First-principles data

tetragonal CaRh4Ge6 (calcium rhodium germanide) [I-42m, tetragonal] / DFT (r2SCAN) / electric field gradient Vzz at Ca: 3.83 ×10²¹ V/m² / asymmetry parameter η of the Ca EFG tensor: 0.00 / Ca quadrupolar coupling magnitude: 3.78 MHz / highest zero-field quadrupole resonance frequency of the Ca nuclei: 0.809 MHz / electric field gradient Vzz at Rh: 4.98 ×10²¹ V/m² / asymmetry parameter η of the Rh EFG tensor: 0.89
monoclinic CuCdAlTe3 (copper cadmium aluminum telluride) [Cm, monoclinic] / r²SCAN and r²SCAN+rVV10 / nb: 2.858 / refractive index n for polarisation along θ = 54° from z, φ = 0° from x: 2.914 / refractive index n for polarisation along θ = 36° from z, φ = 180° from x: 2.932
tetragonal Sr2RuRhGe2 (strontium ruthenium rhodium germanide) [P-4m2, tetragonal] / DFT (r2SCAN) / average Sr Bader charge: 1.27 e / average Ru Bader charge: -0.58 e / average Rh Bader charge: -0.73 e / average Ge Bader charge: -0.62 e
tetragonal BaCu2O3 (barium copper oxide) [P4_12_12, tetragonal] / r²SCAN+U / volume: 13.8 Å³ per atom
tetragonal Sr2GaTaO6 (strontium gallium tantalum oxide) [I4/m, tetragonal], vacant Ta site / hybrid DFT (HSE06) / ε(3+/2+) − Ev: 0.96 eV / Ec − ε(3+/2+): 4.70 eV / ε(-/5-) − Ev: 2.00 eV / Ec − ε(-/5-): 3.67 eV
tetragonal Ba2LaB18 (barium lanthanum boride) [P4/mmm, tetragonal] / DFT (r2SCAN) / interband contribution to ε2 at 0.5 eV: 6.9 / interband contribution to ε2 at 0.75 eV: 11 / interband contribution to ε2 at 1 eV: 3.2 / interband contribution to ε2 at 1.25 eV: 1.2 / interband contribution to ε2 at 1.5 eV: 0.66 / interband contribution to ε2 at 2 eV: 1.1
MgS [R3m] / DFT (r2SCAN) / shear elastic modulus: 21.1 GPa / E: 56.6 GPa / transverse contraction ratio: 0.34 / crystallographic density Dx: 2.06 g/cm^3 / K: 59.7 GPa / universal anisotropy: 0.11 [experimental value: MgS (Fm-3m): bulk modulus = 78.9 GPa (powder, high-pressure equation of state); MgS (cubic, Fm-3m): density = 2.68 g/cm³ (theoretical density)]
columbite Nb2NiO6(211) slab / r²SCAN+U / surface ionisation energy: 6.82 eV
orthorhombic Au-Zn-In compound Au4Zn2In [Cmcm, orthorhombic] / DFT (r2SCAN) / formation energy per atom: -0.14 eV per atom
Ba(AsF6)F [P-1], at 300 K / DFT (r2SCAN) / frequency below which phonons contribute 50% of κL in 100 nm grains: 54 1/cm / frequency below which phonons contribute 90% of κL in 100 nm grains: 379 1/cm
trigonal Cu2ScGaO4 (copper scandium gallium oxide) [P-3m1, trigonal], substitutional Co impurity at the Sc site / r²SCAN with HSE06 band edges / ε(0/-) − Ev: 1.65 eV / Ec − ε(0/-): 0.87 eV
tetragonal Mg-Ag-Ga compound Mg4AgGa5 [P4/mmm, tetragonal] / DFT (r2SCAN) (remark: metallic, and in good metals electrons carry most of the heat) / K/μ: 2.60 / longitudinal speed of sound: 4.23 km s⁻¹ / transverse sound velocity: 2.14 km s⁻¹ / vm: 2.39 km s⁻¹ / Debye temperature TD: 272 K / minimum phonon thermal conductivity: 0.69 W/m·K
tetragonal Ca2Cs3At2Br5 [I4/mmm, tetragonal] / r²SCAN+rVV10 / electron effective mass in the ab plane: 0.32 m_0 / electron effective mass me* along the c direction: 0.35 m_0
monoclinic Ga-Al-Bi compound GaAlBi [P2_1/m, monoclinic] / DFT (r2SCAN) / DOS at the Fermi level: 0.35 per eV per atom
tetragonal OsAlLaBaSiO3 [P4/nmm, tetragonal] / DFT (r2SCAN) / net magnetization: 0.00 μ_B/atom
Y3In [P63/mmc] / DFT (r2SCAN) / volume: 29.2 Å³ per atom